Computed values

full-Heusler VRu2Si; WC (remark: not the ground state); near-Fermi-level density of states (DOS, window half-width ≈ 0.2 eV): 0.815 states/eV per atom; mean magnitude of the group velocity on the Fermi surface: 1.972 10⁵ m/s; near-E_F spin polarization: 75.15 %; maximum spin magnetic moment on a single atom: 0.818 Bohr magnetons
ZrCuAl intermetallic in #74; WC; near-Fermi-level density of states (DOS, window half-width ≈ 0.2 eV): 1.148 states/eV per atom
InGaAsSb in P4mm; DFT (LDA); near-Fermi-level density of states (DOS, window half-width ≈ 0.2 eV): 0.373 states/eV per atom; mean magnitude of the group velocity on the Fermi surface: 8.020 10⁵ m/s
NiAs-type AlAs; DFT (r2SCAN); near-Fermi-level density of states (DOS, window half-width ≈ 0.2 eV): 0.155 states/eV per atom; mean magnitude of the group velocity on the Fermi surface: 7.128 10⁵ m/s
Sr2IrO4 (strontium iridium oxide) in #139; DFT (r2SCAN) (remark: doubtful: the cells may be in different spin or electronic states, so their differences needn't come from the stated change); near-Fermi-level density of states (DOS, window half-width ≈ 0.2 eV): 0.310 states/eV per atom; arithmetic mean of the Voigt and Reuss shear moduli: 68.12 GPa; Young's modulus (Voigt–Reuss–Hill average): 177.3 GPa; elastic modulus C11: 272.3 GPa; elastic modulus C12: 125.0 GPa
Ir2PdZn4 intermetallic in #139; hybrid DFT (HSE06); near-Fermi-level density of states (DOS, window half-width ≈ 0.2 eV): 0.117 states/eV per atom; arithmetic mean of the Voigt and Reuss shear moduli: 77.80 GPa; Young's modulus (Voigt–Reuss–Hill average): 201.1 GPa; elastic modulus C11: 224.7 GPa; elastic modulus C12: 127.5 GPa; elastic modulus C13: 124.5 GPa
LaMn2GeSi in I4mm; PBEsol+SOC; near-Fermi-level density of states (DOS, window half-width ≈ 0.2 eV): 0.637 states/eV per atom; maximum spin magnetic moment on a single atom: 1.897 Bohr magnetons; maximum absolute local orbital moment: 0.027 Bohr magnetons
PdNi2B (palladium nickel boride) in #63, -0.5% equibiaxial strain in (001); WC; near-Fermi-level density of states (DOS, window half-width ≈ 0.2 eV): 0.634 states/eV per atom
IrGe (iridium germanide) in #194, in the IrSn lattice; DFT (LDA); near-Fermi-level density of states (DOS, window half-width ≈ 0.2 eV): 0.503 states/eV per atom; mean magnitude of the group velocity on the Fermi surface: 6.020 10⁵ m/s
VMoS2Se2 in #187; hybrid DFT (HSE06); near-Fermi-level density of states (DOS, window half-width ≈ 0.2 eV): 0.118 states/eV per atom; near-E_F spin polarization: 32.03 %; maximum spin magnetic moment on a single atom: 1.162 Bohr magnetons
Ta3PdAu2 intermetallic in #123; optB88-vdW; near-Fermi-level density of states (DOS, window half-width ≈ 0.2 eV): 0.666 states/eV per atom
TaRu5Si4 (tantalum ruthenium silicide) in #123; DFT (PBEsol) (remark: doubtful); near-Fermi-level density of states (DOS, window half-width ≈ 0.2 eV): 0.332 states/eV per atom
Y3CoC4 in C2/m, on the lattice of Ca3CoC4; DFT (PBEsol); near-Fermi-level density of states (DOS, window half-width ≈ 0.2 eV): 0.350 states/eV per atom; arithmetic mean of the Voigt and Reuss shear moduli: 35.39 GPa; Young's modulus (Voigt–Reuss–Hill average): 93.36 GPa; Hill-averaged Poisson ratio: 0.319; longitudinal sound speed in the polycrystalline material: 5.050 km/s; v_t (polycrystal): 2.604 km/s
AuAg4 intermetallic, thin (001)-oriented layer, thickness ≈ 10 Å, indexed as {100} in the underlying cubic cell, Cu substituted for the outermost Ag; DFT (r2SCAN); near-Fermi-level density of states (DOS, window half-width ≈ 0.2 eV): 0.238 states/eV per atom
MgTaIr2 intermetallic in #123, (110)-oriented surface, slab thickness = 6.3 Å; vdW-DF3-opt1; near-Fermi-level density of states (DOS, window half-width ≈ 0.2 eV): 0.848 states/eV per atom
LaWN2 in P4/mmm; DFT (PBEsol); near-Fermi-level density of states (DOS, window half-width ≈ 0.2 eV): 0.342 states/eV per atom; mean magnitude of the group velocity on the Fermi surface: 6.548 10⁵ m/s; arithmetic mean of the Voigt and Reuss shear moduli: 126.0 GPa; Young's modulus (Voigt–Reuss–Hill average): 313.4 GPa; elastic modulus C11: 596.1 GPa; elastic modulus C12: 158.2 GPa
V3WSi2 (vanadium tungsten silicide) in #42; r2SCAN+SOC; near-Fermi-level density of states (DOS, window half-width ≈ 0.2 eV): 0.930 states/eV per atom
Ni2Cu7 intermetallic in #71, in the Ag2Cu7 lattice; DFT (r2SCAN); near-Fermi-level density of states (DOS, window half-width ≈ 0.2 eV): 0.540 states/eV per atom; near-E_F spin polarization: -42.45 %; maximum spin magnetic moment on a single atom: 0.678 Bohr magnetons
PtNi7 intermetallic in #187; MS-B86bl; near-Fermi-level density of states (DOS, window half-width ≈ 0.2 eV): 1.209 states/eV per atom; near-E_F spin polarization: -71.66 %; maximum spin magnetic moment on a single atom: 0.797 Bohr magnetons
Ni3Rh3Al2 in Pmmm; DFT (PBEsol); near-Fermi-level density of states (DOS, window half-width ≈ 0.2 eV): 1.024 states/eV per atom; near-E_F spin polarization: -6.51 %; maximum spin magnetic moment on a single atom: 0.260 Bohr magnetons
MoW6 intermetallic in #12, at 6 GPa; WC; near-Fermi-level density of states (DOS, window half-width ≈ 0.2 eV): 0.487 states/eV per atom
CaLaAg2Pb2 in P-3m1; HISS; near-Fermi-level density of states (DOS, window half-width ≈ 0.2 eV): 0.316 states/eV per atom
Nb2TiZr2N5 (niobium titanium zirconium nitride) in #160, in the Cr2TiZr2N5 lattice; DFT (r2SCAN); near-Fermi-level density of states (DOS, window half-width ≈ 0.2 eV): 0.342 states/eV per atom
SrAs (strontium arsenide) in #12; hybrid DFT (HSE06) (remark: doubtful: the average over energy may be far from the value at the Fermi level itself, and can even change the other way); near-Fermi-level density of states (DOS, window half-width ≈ 0.2 eV): 0.335 states/eV per atom
PtIn2SnO6 (platinum indium tin oxide) in #146; hybrid DFT (HSE06); near-Fermi-level density of states (DOS, window half-width ≈ 0.2 eV): 0.220 states/eV per atom
Fe5Ga intermetallic in #123, in the Fe5Si lattice; r2SCAN+rVV10; near-Fermi-level density of states (DOS, window half-width ≈ 0.2 eV): 0.538 states/eV per atom; near-E_F spin polarization: -47.07 %; maximum spin magnetic moment on a single atom: 2.769 Bohr magnetons
AlBiS2 (aluminum bismuth sulfide) in #166; DFT (r2SCAN); near-Fermi-level density of states (DOS, window half-width ≈ 0.2 eV): 0.110 states/eV per atom
awaruite (Ni3Fe), under uniaxial strain of -1% in the [110] direction; r2SCAN+rVV10; near-Fermi-level density of states (DOS, window half-width ≈ 0.2 eV): 0.581 states/eV per atom; mean magnitude of the group velocity on the Fermi surface: 3.914 10⁵ m/s; near-E_F spin polarization: -55.66 %; maximum spin magnetic moment on a single atom: 3.195 Bohr magnetons; strain energy per atom: 1.103 meV atom⁻¹; uniaxial normal stress (compression negative): -3.270 GPa; vs observed: unstrained Ni3Fe (Pm-3m): ordered moment 2.97 μB (for Fe, neutron diffraction)
W2Cr3Si (tungsten chromium silicide) in #38; optB88-vdW; near-Fermi-level density of states (DOS, window half-width ≈ 0.2 eV): 0.701 states/eV per atom
Ti2SSeTe2 in #160, in the Mo2SSeTe2 lattice; GAM; near-Fermi-level density of states (DOS, window half-width ≈ 0.2 eV): 0.912 states/eV per atom
Sn5C4O in Immm, +3% biaxial strain in the (001) plane; DFT (PBEsol); near-Fermi-level density of states (DOS, window half-width ≈ 0.2 eV): 0.171 states/eV per atom; strain energy per atom: 23.64 meV atom⁻¹; mean biaxial stress (tension positive): 8.763 GPa
HfZrNbSb (hafnium zirconium niobium antimonide) in #139, in the ZrTiNbSb lattice; SOGGA; near-Fermi-level density of states (DOS, window half-width ≈ 0.2 eV): 0.573 states/eV per atom